| Element | First ionization energy (eV) |
|---|---|
| lanthanum | 5.58 |
| cerium | 5.54 |
| praseodymium | 5.47 |
| neodymium | 5.53 |
| promethium | 5.58 |
| samarium | 5.64 |